{"formula": "Sc4Ga2O", "sg": "I4/mmm", "xc": "DFT (r2SCAN)", "K0 [GPa]": 94}
{"formula": "copper chromium chloride Cu5CrCl12", "sg": "C2/m, no. 12", "xc": "r2SCAN+U+rVV10", "E_above_hull [meV per atom]": 15, "ρ [g/cm³]": 3.53}
{"formula": "HfRhNiZn intermetallic", "sg": "I-4m2, no. 119", "xc": "PET-OMat-S (machine-learned potential)", "formation energy [eV atom⁻¹]": -0.6}
{"formula": "clathrate-II CsNa2Si17", "xc": "DFT (r2SCAN)", "formation energy [eV atom⁻¹]": -0.1}
{"formula": "Ca4ScTe5", "sg": "I4/mmm", "xc": "r2SCAN+rVV10", "absorptive part of the interband relative permittivity at 0.5 eV": 1.1, "absorptive part of the interband relative permittivity at 0.75 eV": 11, "absorptive part of the interband relative permittivity at 1 eV": 3.1, "absorptive part of the interband relative permittivity at 1.25 eV": 1.3, "absorptive part of the interband relative permittivity at 1.5 eV": 0.18, "absorptive part of the interband relative permittivity at 2 eV": 0.55}
{"formula": "bismuth indium sulfide BiIn3S6", "sg": "P21/m, no. 11", "xc": "r2SCAN+rVV10", "E_above_hull [meV per atom]": 25, "atomisation energy per atom [eV atom⁻¹]": 3.57, "ρ [g/cm³]": 5.37, "formation enthalpy with spin-orbit coupling [eV atom⁻¹]": -0.639}
{"formula": "Ca2 Cl1 Cu1 O2", "sg": "R-3m, no. 166", "xc": "DFT (r2SCAN)", "Cu quadrupolar coupling magnitude [MHz]": 52.0, "highest zero-field quadrupole resonance frequency of the Cu nuclei [MHz]": 26.0, "O-site Vzz [×10²¹ V/m²]": 5.33, "EFG asymmetry parameter η at the O site": 0.00, "O quadrupolar coupling magnitude [MHz]": 3.30, "highest zero-field quadrupole resonance frequency of the O nuclei [MHz]": 0.989}
{"formula": "bismuth ruthenium oxide BiRuO4", "sg": "C2/c, no. 15", "xc": "DFT (r2SCAN)", "⟨μ_spin(Ru)⟩ including induced moments [μB]": 2.48}
{"formula": "Na1 O6 Si2 Y1", "sg": "C2/c, no. 15", "xc": "DFT (r2SCAN)", "E_above_hull [meV per atom]": 3, "atomisation energy per atom [eV atom⁻¹]": 6.32, "ρ [g/cm³]": 3.57}
{"formula": "Mn2 S1 Se2", "case": "two-dimensional (2D) nanosheet", "xc": "hybrid DFT (HSE06)", "calculated VBM–CBM gap [eV]": 0.0}
{"formula": "CsK2Cu3As2", "sg": "R-3m", "case": "at 4 GPa", "xc": "DFT-PBEsol", "remark": "without LO-TO splitting", "highest phonon wavenumber at q = 0 (without LO–TO splitting) [cm-1]": 317}
{"formula": "MgSiPAs", "sg": "Cc", "xc": "DFT-PBEsol", "remark": "doubtful", "average high-frequency dielectric constant": 9.590, "directionally averaged long-wavelength refractive index": 3.097}
{"formula": "NaSbTe2", "sg": "P4mm", "xc": "PBEsol+D3(BJ)", "calculated smallest direct gap [eV]": 0.162, "observed": "NaSbTe2 (alloy, Fm-3m): band gap = 0.47 eV"}
{"formula": "Ag6 Ge1 O8 Se1", "sg": "I41/amd, no. 141", "case": "at T = 300 K", "xc": "DFT (r2SCAN)", "median mean free path of heat-carrying phonons [nm]": 8.3, "v_median of heat-carrying phonons [km s⁻¹]": 1.6, "median relaxation time τ of the heat carriers [ps]": 4.7}
{"formula": "Lu2 O2 S1", "sg": "P-3m1, no. 164", "case": "at T = 600 K", "xc": "DFT (r2SCAN)", "lattice thermal conductivity along the a axis within a single 100 nm grain [W/(m K)]": 5.6, "b-axis κph within one 100 nm crystallite [W/(m K)]": 5.6, "lattice thermal conductivity along the c axis within a single 100 nm grain [W/(m K)]": 2.9}
{"formula": "calcium uranium molybdenum oxide Ca2UMoO6", "sg": "R3, no. 146", "xc": "r2SCAN+U", "Mo-site Vzz [×10²¹ V/m²]": 0.74, "EFG asymmetry parameter η at the Mo site": 0.00, "Mo quadrupolar coupling magnitude [MHz]": 0.393, "highest zero-field quadrupole resonance frequency of the Mo nuclei [MHz]": 0.118}